## BaTaO3 in Pm-3m
PET-OMAD-S (machine-learned potential) results
mean linear thermal expansion coefficient at 300 K: 5.571 10⁻⁶/K
mean Grüneisen parameter at 300 K: 1.284
heat capacity at constant pressure at 300 K: 102.65 J/(mol K)
entropy at 298.15 K: 116.15 J/(mol K)

## HfIn3N4 in Pm-3m
PET-OMAD-S (machine-learned potential) results
mean linear thermal expansion coefficient at 300 K: 14.84 10⁻⁶/K
mean Grüneisen parameter at 300 K: 2.878
heat capacity at constant pressure at 300 K: 177.92 J/(mol K)
entropy at 298.15 K: 202.96 J/(mol K)

## Nb6PtAu in Pm-3
PBEsol results
mean linear thermal expansion coefficient at 300 K: 6.807 10⁻⁶/K
mean Grüneisen parameter at 300 K: 1.822
heat capacity at constant pressure at 300 K: 199.20 J/(mol K)
entropy at 298.15 K: 291.60 J/(mol K)

## ilmenite-type MgSnO3 in R-3
PET-OMAD-S (machine-learned potential) results
mean linear thermal expansion coefficient at 300 K: 7.779 10⁻⁶/K
mean Grüneisen parameter at 300 K: 1.223
heat capacity at constant pressure at 300 K: 95.85 J/(mol K)
entropy at 298.15 K: 84.65 J/(mol K)

## gamma-CuI in F-43m, at 0.5 GPa
PBEsol results
mean linear thermal expansion coefficient at 300 K: 12.03 10⁻⁶/K
mean Grüneisen parameter at 300 K: 1.220
heat capacity at constant pressure at 300 K: 49.14 J/(mol K)
entropy at 298.15 K: 88.18 J/(mol K)
expt.: CuI (F-43m) at ambient pressure: linear thermal expansion coefficient = 19.2 10⁻⁶/K, heat capacity = 54.1 J/(mol K) (298 K), standard entropy = 96.6 J/(mol K) (298.15 K, from the low-temperature data reported by King et al.)

## half-Heusler TiPtSn in F-43m
PBEsol results
mean linear thermal expansion coefficient at 300 K: 7.234 10⁻⁶/K
mean Grüneisen parameter at 300 K: 1.649
heat capacity at constant pressure at 300 K: 71.10 J/(mol K)
entropy at 298.15 K: 99.12 J/(mol K)

## rocksalt GaP
PBEsol results
mean linear thermal expansion coefficient at 300 K: 19.12 10⁻⁶/K
mean Grüneisen parameter at 300 K: 2.366
heat capacity at constant pressure at 300 K: 49.98 J/(mol K)
entropy at 298.15 K: 70.28 J/(mol K)
expt.: GaP (F-43m): Grüneisen parameter = 0.76 (high-temperature value, thermal expansion), heat capacity = 44.4 J/(mol K) (298 K), standard entropy = 12.5 cal/(mol K) (298 K); GaP (zincblende, F-43m): linear thermal expansion coefficient = 5.3 10⁻⁶/K (single crystal, 300 K, n-type, 1-8e16 cm-3)

## Nb6RhPt in Pm-3
PBEsol results
mean linear thermal expansion coefficient at 300 K: 6.064 10⁻⁶/K
mean Grüneisen parameter at 300 K: 1.674
heat capacity at constant pressure at 300 K: 196.72 J/(mol K)
entropy at 298.15 K: 276.32 J/(mol K)

## wurtzite BeTe in P63mc
PET-OMAD-S (machine-learned potential) results
mean linear thermal expansion coefficient at 300 K: 6.882 10⁻⁶/K
mean Grüneisen parameter at 300 K: 0.790
heat capacity at constant pressure at 300 K: 41.32 J/(mol K)
entropy at 298.15 K: 52.80 J/(mol K)
expt.: BeTe (F-43m): linear thermal expansion coefficient = 7.66 10⁻⁶/K (300 K, handbook value)

## inverse perovskite La3InN
PET-OMAD-S (machine-learned potential) results
mean linear thermal expansion coefficient at 300 K: 8.113 10⁻⁶/K
mean Grüneisen parameter at 300 K: 1.067
heat capacity at constant pressure at 300 K: 121.55 J/(mol K)
entropy at 298.15 K: 237.75 J/(mol K)

## Ag2PdSn in P4/mmm
PBEsol results
mean linear thermal expansion coefficient at 300 K: 18.36 10⁻⁶/K
mean Grüneisen parameter at 300 K: 2.887
heat capacity at constant pressure at 300 K: 103.16 J/(mol K)
entropy at 298.15 K: 175.68 J/(mol K)

## Sc3BSn in Pm-3m
PET-OMAD-S (machine-learned potential) results
mean linear thermal expansion coefficient at 300 K: 8.455 10⁻⁶/K
mean Grüneisen parameter at 300 K: 1.148
heat capacity at constant pressure at 300 K: 109.95 J/(mol K)
entropy at 298.15 K: 138.85 J/(mol K)

## L12 TiAl3
PBEsol results
mean linear thermal expansion coefficient at 300 K: 11.62 10⁻⁶/K
mean Grüneisen parameter at 300 K: 1.618
heat capacity at constant pressure at 300 K: 90.92 J/(mol K)
entropy at 298.15 K: 90.92 J/(mol K)
expt.: TiAl3 (I4/mmm): linear thermal expansion coefficient = 10.65 10⁻⁶/K (293 to 1143 K), heat capacity = 90.48 J/(mol K) (powder, 298.15 K, adiabatic calorimetry), standard entropy = 92.4 J/(mol K) (powder, 298.15 K, adiabatic calorimetry)

## CaCrO4 in I41/amd
PBEsol results
mean linear thermal expansion coefficient at 300 K: 8.140 10⁻⁶/K
thermal expansion coefficient across the c axis at 300 K: 4.907 10⁻⁶/K
thermal expansion coefficient along the c axis at 300 K: 14.61 10⁻⁶/K
mean Grüneisen parameter at 300 K: 0.826
heat capacity at constant pressure at 300 K: 110.88 J/(mol K)
entropy at 298.15 K: 121.62 J/(mol K)
expt.: linear thermal expansion coefficient = 20.6 10⁻⁶/K (powder, along c, 298 to 848 K, variable-temperature X-ray diffraction), standard entropy = 134 J/(mol K) (single crystal, 298 K)

## Al3InN4 in P-43m
r2SCAN results
mean linear thermal expansion coefficient at 300 K: 3.262 10⁻⁶/K
mean Grüneisen parameter at 300 K: 0.807
heat capacity at constant pressure at 300 K: 129.68 J/(mol K)
entropy at 298.15 K: 101.92 J/(mol K)

## Li2O in Fm-3m
LDA results
mean linear thermal expansion coefficient at 300 K: 17.16 10⁻⁶/K
mean Grüneisen parameter at 300 K: 1.328
heat capacity at constant pressure at 300 K: 51.69 J/(mol K)
entropy at 298.15 K: 33.75 J/(mol K)
expt.: linear thermal expansion coefficient = 33.6 10⁻⁶/K (298 to 1273 K), heat capacity = 53.48 J/(mol K) (298 K), standard entropy = 9.1 cal/(mol K) (298 K)